DFT results

compound; symmetry; system; theory; remark; result; observed
Ag(001) bonded to Pb-terminated PbTiO3(100); -; -; r2SCAN+rVV10 with HSE06 band edges; -; n-SBH 1.35 eV; -
Al4Sc5; P63/mcm, no. 193; -; r²SCAN; -; "3d orbital population per Sc atom (occupied states) 1.9; DOS-weighted average of E − EF over occupied Sc 3d states -1.39 eV; 3p orbital population per Al atom (occupied states) 2.5; DOS-weighted average of E − EF over occupied Al 3p states -2.10 eV"; -
cadmium germanium phosphide chalcopyrite; -; -; HISS; -; lowest Γ-point phonon frequency excluding acoustic modes (imaginary reported as negative) 72.94 1/cm; -
Yb2Pa2O7; Fd-3m; -; HSE06; -; theoretical electronic band gap 0.00 eV; -
NaCaVO4; Cmcm; at 300 K; r²SCAN; -; "cubic anharmonic force as a percentage of the harmonic force at classical thermal displacements 16; percent 4-phonon contribution to τ⁻¹ of heat-carrying phonons 22; percentage of lattice thermal conductivity from wave-like tunnelling 20"; -
ordered Ga0.875Al0.125As; F-43m, no. 216; O atom occupying an As lattice site, reduced coordinates (0.38, 0.38, 0.38), position 16e; HSE06; -; "ZPL position for hole capture by a center of charge 0 0.77 eV; E_rel (h⁺ capture at q = 0) 0.08 eV; luminescence peak if a centre of charge 0 captures a hole radiatively 0.69 eV; emission FWHM at 300 K for hole capture in charge state 0 0.15 eV"; -
K3Ce2TiSe6; C2/m; -; r2SCAN+rVV10; -; "hole effective mass along the a axis 42 m₀; b-axis hole mass mh,b 46 m₀"; -
AgPPtS2; Cmc21, no. 36; -; r²SCAN; -; "max. EO coefficient rij 4.35 pm/V; maximum electro-optic figure of merit n³r 212 pm/V; maximum electro-optic figure of merit n³r/ε (ε along the field) 14.0 pm/V"; -
barium hexafluorogermanate (BaGeF6); R-3m, no. 166; Ga atom occupying a Ge lattice site; r2SCAN with HSE06 band edges; further charges may be stable; "zero-phonon energy for electron capture at a centre of charge 0 5.87 eV; Franck–Condon shift for electron capture at charge 0 2.08 eV; average phonon energy for electron capture in charge state 0 35 meV; lower bound on the electron–phonon coupling strength (Huang–Rhys S) for electron capture at defect charge 0 60.2; classical nonradiative multiphonon (NMP) barrier for electron capture in charge state 0 1.72 eV; emission peak energy for radiative electron capture in charge state 0 3.79 eV"; -
SrPdNiZn5; Imm2; -; r²SCAN; -; "D_calc 6.780 g/cc; mean nearest-neighbour (NN) spacing 2.522 Å; lattice parameter a 4.007 Å; cell parameter along the b axis 7.253 Å; lattice parameter c 9.769 Å; mean first-shell distance ⟨R⟩ for the Zn site 2.655 Å"; -
Cl5InNp; C2/c, no. 15; -; r2SCAN+rVV10; -; cell volume per atom 29.9 Å³ per atom; -
GaInTe3; Cc, no. 9; (010) slab; r²SCAN; -; surface energy per unit area 0.29 J/m^2; -
Bi3LaS6; P21/m, no. 11; at a temperature of 600 K; r2SCAN+rVV10; -; "cubic anharmonic force as a percentage of the harmonic force at classical thermal displacements 28; percent 4-phonon contribution to τ⁻¹ of heat-carrying phonons 15; percentage of lattice thermal conductivity from wave-like tunnelling 36"; -
MnRh4W3; Pmm2, no. 25; -; r²SCAN; -; cell volume per atom 14.5 Å³ per atom; -
CGaNbTa; P63mc, no. 186; (0001) slab, outermost layer Ta, subsurface C; r²SCAN; -; WF 4.93 eV; -
As2SiTi3Zr3; P-62m, no. 189; -; r²SCAN; -; "ε2 at 0.5 eV excluding the intraband (Drude) term 37; ε2 at 0.75 eV excluding the intraband (Drude) term 36; ε2 at 1 eV excluding the intraband (Drude) term 35; ε2 at 1.25 eV excluding the intraband (Drude) term 33; ε2 at 1.5 eV excluding the intraband (Drude) term 41; ε2 at 2 eV excluding the intraband (Drude) term 24"; -
CaF6VZn; P-31c, no. 163; -; r2SCAN + spin-orbit coupling; -; "orbital moment per V atom (M ∥ c) -0.027 μ_B; V orbital moment for magnetization along [1 −1 0] -0.025 μ_B"; -
BaAg3In2; P6/mmm; -; r²SCAN; -; product of resistivity and electron mean free path along the least favourable axis 17.7 ×10⁻¹⁶ Ω m²; -
C2Ga2MnNb3; P3m1, no. 156; -; r²SCAN; -; density of states at the Fermi energy 0.36 per eV per atom; -
CoIr; Pmmn, no. 59; -; r²SCAN; -; "cobalt electric field gradient (Vzz) -0.93 ×10²¹ V/m²; unsigned quadrupole coupling constant (QCC) of Co 9.46 MHz; maximum cobalt nuclear quadrupole resonance (NQR) frequency 2.03 MHz"; -
CoMoN2; P63mc, no. 186; -; MS-PBEl; -; "DOS within ~0.2 eV of EF 0.270 states/eV per atom; spin polarisation of the electronic states near the Fermi level -20.95 %; largest local magnetic moment (spin contribution) 2.273 μ_B"; -
CaSbSn2; P4/mmm, no. 123; -; r²SCAN; -; lowest Γ-point phonon frequency excluding acoustic modes (imaginary reported as negative) 30.71 1/cm; -
GeP4SiZn2; I-4, no. 82; Al atom occupying a Ge lattice site, in the growth environment that most promotes this defect; r2SCAN with HSE06 band edges; -; E_form (EF at midgap) 0.00 eV; -
CuS2Tm; Pnma, no. 62; at a temperature of 300 K; r²SCAN; -; "median phonon MFP for thermal transport 39 nm; median phonon group velocity (heat-carrying modes) 2.1 km s⁻¹; median phonon lifetime (heat-carrying modes) 14 ps"; -
Cl6PuRbSc; P-31c, no. 163; -; r2SCAN+U; -; magnetization M 0.67 μB/atom; -
Ba2SrTe3; P-3m1, no. 164; -; GGA-PBEsol; -; conduction-band effective mass 0.35 m₀; -
Au3O6Sc; P-1, no. 2; O self-interstitial; DD-RSH-CAM; further charges may be stable; "(0/−1) acceptor level above the valence band 3.30 eV; (0/−1) acceptor level below the conduction band 0.06 eV"; -
RbNaS; P4/nmm; P on S's site; r2SCAN+rVV10 with HSE06 band edges; -; "(+2/+1) double donor level above the valence band 0.04 eV; (+2/+1) double donor level below the conduction band 3.42 eV; (+1/0) donor level above the valence band 0.63 eV; (+1/0) donor level below the conduction band 2.84 eV; (0/−1) acceptor level above the valence band 2.03 eV; (0/−1) acceptor level below the conduction band 1.43 eV"; -
LaYPt2Si2; P-3m1; -; r²SCAN; -; product of resistivity and electron mean free path along the least favourable axis 21.7 ×10⁻¹⁶ Ω m²; -
Al4GaIr; Fddd, no. 70; -; vdW-DF2; -; DOS within ~0.4 eV of EF 0.319 states/eV per atom; -
Er3Pt; Pnma; -; r²SCAN; -; "avg. Bader charge (Er) 0.93 e; avg. Bader charge (Pt) -2.80 e"; -
A15 triniobium tin; -; -; GGA-PBEsol; -; E_form -0.22 eV/atom; NbSn0.3333 (alloy, Pm-3n): formation enthalpy -21.59 kJ/mol (298 K, Knudsen effusion mass spectrometry at high temperature)